[r²SCAN] MnCoCuGe2 in Pmma, no. 51: bulk modulus = 135 GPa
[r²SCAN+rVV10] Ba3P2S8 in P-3m1, no. 164: bulk modulus = 40 GPa
[GFN1-xTB (tight binding)] Ga4BAs5 in R3m, no. 160: bulk modulus = 68 GPa
[revTPSS] rutile MnF2 in P42/mnm: bulk modulus = 89 GPa; vs measured: bulk modulus 89.1 GPa (rutile, 293 K, isothermal, Hill average of single-crystal constants, pulse ultrasonic)
[rigid-ion Morse (force field)] Al4SiO8 in C2/m, no. 12: bulk modulus = 203 GPa; vs measured: Al4SiO8 (mullite, Pbam): bulk modulus 166.5 GPa (single crystal, 298 K, derived from single-crystal elastic constants, resonant ultrasound spectroscopy)
[r²SCAN+U] CaFeInO4 in Cmcm, no. 63: bulk modulus = 107 GPa
[r²SCAN+rVV10] La4SiSbN in Cmcm, no. 63: bulk modulus = 66 GPa
[r²SCAN] Ca3RhCu in Pmmn, no. 59: bulk modulus = 35 GPa
[BEEF-vdW] rock-salt TiC: bulk modulus = 250 GPa; vs measured: bulk modulus 240 GPa
[r²SCAN] Y2MgPt4Al3 in P-4m2, no. 115: bulk modulus = 131 GPa
[r²SCAN] CaAl2GeO6 in R-3, no. 148: bulk modulus = 135 GPa
[r²SCAN] CuMgP2O7 in P-1: bulk modulus = 123 GPa